{"formula": "Mg6PtIn2", "sg": "P-62m, No. 189", "xc": "r²SCAN", "modulus of rigidity [GPa]": 24.2, "tensile modulus [GPa]": 62.4, "Poisson's ratio (μ)": 0.29, "ρ [g/cm^3]": 4.98, "bulk modulus (K) [GPa]": 47.8, "universal anisotropy factor A_U": 0.68}
{"formula": "Si2BP", "sg": "P2221, No. 17", "xc": "r2SCAN+rVV10", "modulus of rigidity [GPa]": 99, "tensile modulus [GPa]": 234}
{"formula": "FeCuSn4", "sg": "I4/mcm", "xc": "r²SCAN", "modulus of rigidity [GPa]": 28.2, "tensile modulus [GPa]": 74.8, "Poisson's ratio (μ)": 0.33, "ρ [g/cm^3]": 8.16, "bulk modulus (K) [GPa]": 71.3, "universal anisotropy factor A_U": 2.0}
{"formula": "RhInSb", "sg": "F-43m, No. 216", "xc": "r²SCAN", "modulus of rigidity [GPa]": 30.7, "tensile modulus [GPa]": 84.4, "Poisson's ratio (μ)": 0.38, "ρ [g/cm^3]": 8.81, "bulk modulus (K) [GPa]": 113, "universal anisotropy factor A_U": 0.05}
{"formula": "LaIr5", "sg": "P6/mmm, No. 191", "xc": "r²SCAN", "modulus of rigidity [GPa]": 85.6, "tensile modulus [GPa]": 230, "Poisson's ratio (μ)": 0.34, "ρ [g/cm^3]": 17.1, "bulk modulus (K) [GPa]": 237, "universal anisotropy factor A_U": 0.52}
{"formula": "LiSb3O8", "sg": "P21/c, No. 14", "xc": "r²SCAN", "modulus of rigidity [GPa]": 90, "tensile modulus [GPa]": 226}
{"formula": "Ca3As2", "sg": "R-3c, No. 167", "lab value": "Ca3As2 (phase not stated): density = 3.031 g/cm³ (298 K)", "xc": "r2SCAN+rVV10", "modulus of rigidity [GPa]": 18.0, "tensile modulus [GPa]": 47.0, "Poisson's ratio (μ)": 0.31, "ρ [g/cm^3]": 2.92, "bulk modulus (K) [GPa]": 40.0, "universal anisotropy factor A_U": 0.18}
{"formula": "Pb2(SeO4)F2", "sg": "C2/c", "xc": "r²SCAN", "modulus of rigidity [GPa]": 17.6, "tensile modulus [GPa]": 48.4, "Poisson's ratio (μ)": 0.37, "ρ [g/cm^3]": 7.24, "bulk modulus (K) [GPa]": 64.2, "universal anisotropy factor A_U": 2.0}
{"formula": "ordered AgAlSe0.5S1.5", "sg": "C2, No. 5", "xc": "r²SCAN", "modulus of rigidity [GPa]": 19.4, "tensile modulus [GPa]": 53.1, "Poisson's ratio (μ)": 0.37, "ρ [g/cm^3]": 4.19, "bulk modulus (K) [GPa]": 66.4, "universal anisotropy factor A_U": 0.67}
{"formula": "RuPt15B16", "sg": "Cm", "xc": "r²SCAN", "modulus of rigidity [GPa]": 53, "tensile modulus [GPa]": 147}
{"formula": "La8CoPt2", "sg": "C2/m, No. 12", "xc": "r²SCAN", "modulus of rigidity [GPa]": 14.8, "tensile modulus [GPa]": 37.9, "Poisson's ratio (μ)": 0.28, "ρ [g/cm^3]": 7.34, "bulk modulus (K) [GPa]": 28.1, "universal anisotropy factor A_U": 0.70}
{"formula": "PdCuZnAl", "sg": "P4mm, No. 99", "xc": "r²SCAN", "modulus of rigidity [GPa]": 49.1, "tensile modulus [GPa]": 133, "Poisson's ratio (μ)": 0.35, "ρ [g/cm^3]": 8.13, "bulk modulus (K) [GPa]": 148, "universal anisotropy factor A_U": 4.2}
{"formula": "MgNb3Co8", "sg": "P3m1", "xc": "r²SCAN", "modulus of rigidity [GPa]": 41.9, "tensile modulus [GPa]": 117, "Poisson's ratio (μ)": 0.39, "ρ [g/cm^3]": 8.24, "bulk modulus (K) [GPa]": 183, "universal anisotropy factor A_U": 0.25}
{"formula": "C16H20Br4CdN6O8", "sg": "P-1, No. 2", "xc": "r2SCAN+rVV10", "modulus of rigidity [GPa]": 9.5, "tensile modulus [GPa]": 24.9, "Poisson's ratio (μ)": 0.31, "ρ [g/cm^3]": 2.35, "bulk modulus (K) [GPa]": 16.0, "universal anisotropy factor A_U": 7.5}
{"formula": "IrPd4In5", "sg": "P4/mmm, No. 123", "xc": "r²SCAN", "modulus of rigidity [GPa]": 37.6, "tensile modulus [GPa]": 104, "Poisson's ratio (μ)": 0.38, "ρ [g/cm^3]": 11.5, "bulk modulus (K) [GPa]": 145, "universal anisotropy factor A_U": 2.8}
{"formula": "Sc6Ga2C", "sg": "Fm-3m, No. 225", "xc": "r²SCAN", "modulus of rigidity [GPa]": 57.2, "tensile modulus [GPa]": 139, "Poisson's ratio (μ)": 0.21, "ρ [g/cm^3]": 4.01, "bulk modulus (K) [GPa]": 79.9, "universal anisotropy factor A_U": 0.27}
{"formula": "MAX-phase Ti2AlN", "lab value": "shear modulus = 120 GPa (211 MAX phase), Young's modulus = 285 GPa (polycrystal, resonant ultrasound spectroscopy)", "xc": "r²SCAN", "modulus of rigidity [GPa]": 130, "tensile modulus [GPa]": 311}
{"formula": "Cu5Ag4", "sg": "I4/mmm", "xc": "r²SCAN", "modulus of rigidity [GPa]": 32, "tensile modulus [GPa]": 88}
{"formula": "ZrCuSiAs-type LaMnAsO", "sg": "P4/nmm, No. 129", "xc": "r²SCAN", "modulus of rigidity [GPa]": 42.8, "tensile modulus [GPa]": 108, "Poisson's ratio (μ)": 0.26, "ρ [g/cm^3]": 6.15, "bulk modulus (K) [GPa]": 72.0, "universal anisotropy factor A_U": 0.38}
{"formula": "NH4MnAs3S6", "sg": "R3, No. 146", "xc": "r²SCAN", "modulus of rigidity [GPa]": 12.5, "tensile modulus [GPa]": 31.4, "Poisson's ratio (μ)": 0.26, "ρ [g/cm^3]": 2.96, "bulk modulus (K) [GPa]": 19.8, "universal anisotropy factor A_U": 1.5}
{"formula": "Bi2OS2", "sg": "P4/nmm", "xc": "r2SCAN+rVV10", "modulus of rigidity [GPa]": 31.4, "tensile modulus [GPa]": 82.2, "Poisson's ratio (μ)": 0.31, "ρ [g/cm^3]": 7.63, "bulk modulus (K) [GPa]": 67.1, "universal anisotropy factor A_U": 2.5}
{"formula": "SrGdMnRhO6", "sg": "P21, No. 4", "xc": "r2SCAN+U", "modulus of rigidity [GPa]": 84, "tensile modulus [GPa]": 217}
{"formula": "NiTi2O2(PO4)2", "sg": "P21/c, No. 14", "xc": "r2SCAN+U", "modulus of rigidity [GPa]": 63.3, "tensile modulus [GPa]": 161, "Poisson's ratio (μ)": 0.27, "ρ [g/cm^3]": 3.62, "bulk modulus (K) [GPa]": 113, "universal anisotropy factor A_U": 0.33}
{"formula": "HfSe", "sg": "P-6m2, No. 187", "xc": "r²SCAN", "modulus of rigidity [GPa]": 82.8, "tensile modulus [GPa]": 207, "Poisson's ratio (μ)": 0.25, "ρ [g/cm^3]": 11.1, "bulk modulus (K) [GPa]": 135, "universal anisotropy factor A_U": 0.75}
{"formula": "CaY3Ti4O12", "sg": "Pm, No. 6", "xc": "r²SCAN", "modulus of rigidity [GPa]": 88, "tensile modulus [GPa]": 229}
{"formula": "ordered MgZr0.5Ti0.5", "sg": "P4mm, No. 99", "xc": "r²SCAN", "modulus of rigidity [GPa]": 28.1, "tensile modulus [GPa]": 73.3, "Poisson's ratio (μ)": 0.30, "ρ [g/cm^3]": 3.65, "bulk modulus (K) [GPa]": 62.0, "universal anisotropy factor A_U": 12}
{"formula": "AgCr2PaO8", "sg": "I-4m2, No. 119", "xc": "r²SCAN", "modulus of rigidity [GPa]": 34.1, "tensile modulus [GPa]": 94.6, "Poisson's ratio (μ)": 0.39, "ρ [g/cm^3]": 5.94, "bulk modulus (K) [GPa]": 142, "universal anisotropy factor A_U": 1.5}
{"formula": "SnMoO2", "sg": "P2/c, No. 13", "xc": "r2SCAN+U", "modulus of rigidity [GPa]": 39.9, "tensile modulus [GPa]": 108, "Poisson's ratio (μ)": 0.36, "ρ [g/cm^3]": 6.75, "bulk modulus (K) [GPa]": 121, "universal anisotropy factor A_U": 1.0}
{"formula": "La4SbAs2Se", "sg": "P2/m", "xc": "r2SCAN+rVV10", "modulus of rigidity [GPa]": 40.3, "tensile modulus [GPa]": 101, "Poisson's ratio (μ)": 0.25, "ρ [g/cm^3]": 6.18, "bulk modulus (K) [GPa]": 68.6, "universal anisotropy factor A_U": 1.2}
{"formula": "Bi3V16O32", "sg": "P1, No. 1", "xc": "r2SCAN+U", "modulus of rigidity [GPa]": 64, "tensile modulus [GPa]": 169}
{"formula": "Mg6Rh5In", "sg": "Immm, No. 71", "xc": "r²SCAN", "modulus of rigidity [GPa]": 57.4, "tensile modulus [GPa]": 147, "Poisson's ratio (μ)": 0.28, "ρ [g/cm^3]": 6.91, "bulk modulus (K) [GPa]": 113, "universal anisotropy factor A_U": 0.79}
{"formula": "Al2VO(BO3)2", "sg": "R32, No. 155", "xc": "r2SCAN+U", "modulus of rigidity [GPa]": 46.6, "tensile modulus [GPa]": 124, "Poisson's ratio (μ)": 0.33, "ρ [g/cm^3]": 2.74, "bulk modulus (K) [GPa]": 119, "universal anisotropy factor A_U": 2.3}